Al2RhFe [I4/mmm] | r2SCAN | density of states at the Fermi level: 0.23 per eV per atom
BiHgBaK [F-43m] | r²SCAN+rVV10 | electron effective mass: 0.20 m_e
CuSc2Si [P21/m] | r2SCAN | average Bader volume per Sc atom: 12.1 Å³ | average Bader volume per Cu atom: 21.6 Å³ | average Bader volume per Si atom: 26.4 Å³
BaZn2P2O8 [P21/c] | r2SCAN | max. phonon frequency: 1151 1/cm | ω_LO,max at Γ: 1151 1/cm | average phonon wavenumber: 445 1/cm | Debye characteristic temperature from the first moment of the phonon spectrum: 853 K | largest gap in the phonon spectrum: 301 1/cm | ZPE: 82.7 meV per atom
NaO4Cl [I-42m] | DD-PBE0 | theoretical smallest direct gap: 11.56 eV
C2H7ClN4O4S [P-1] | HSE06 | theoretical E_gap: 4.5 eV
SnCd3Rb4Cl12 [Im-3m], Mössbauer signal from 119Sn nuclei | r²SCAN+rVV10 | Sn Mössbauer isomer shift with respect to CaSnO3 or SnO2: 4.24 mm/s | Sn Mössbauer ΔE_Q: 0.00 mm/s
ZnPdIrZr [I-4m2], Mössbauer signal from 193Ir nuclei | r2SCAN | Ir Mössbauer isomer shift with respect to iridium metal: 0.51 mm/s
V2GaC [P63/mmc], (10-10) surface, ending in half a plane of C over V2Ga | r2SCAN | C surface-atom displacement along the outward normal, referenced to the slab center: -0.14 Å
C6H20Br2N2O2 [P-1] | r²SCAN+rVV10 shifted to the HSE06 gap | refractive index at 589 nm in a direction 39° from the b axis: 1.64 | refractive index (589 nm, 19° from c): 1.67 | refractive index n at 39° from [100] (λ = 589 nm): 1.68
ZnGa2Se4 [P-42m], F on Se's site, in the growth that favours it most | r²SCAN with HSE06 band edges | defect formation energy ΔH_D,q (q = +1, E_F = E_V): 0.12 eV | defect formation energy ΔH_D,q (q = -1, E_F = E_V): 3.42 eV
CaF2 [Pnma] | PET-OMAD-S (machine-learned potential) | atomic volume: 12 Å^3/atom [measured: CaF2 (Fm-3m): volume = 13.58 Å³/atom (diffraction)]
TiAg3Y3S8 [R-3m] | HSE06+SOC | intrinsic Seebeck coefficient at 900 K with DOS scattering: 924 μV K⁻¹
V2SnCaO8 [C2/m], T/K = 300 | r2SCAN | median heat-carrier MFP: 23 nm | v_median of heat-carrying phonons: 2.8 km s⁻¹ | median τ of heat-carrying phonons: 7.3 ps
MgCd2ZnGe4N8 [Pc] | HSE06+D3 | magnetic moment per atom: 0.0 μB/atom
PaTi4S8 [R-3m] | HSE06 | highest Ti on-site moment magnitude within atom-centered spheres: 0.90 μ_B